The ionization energy of Nb is 6.76 eV.

For Mo, the ionization energy is 7.09 eV.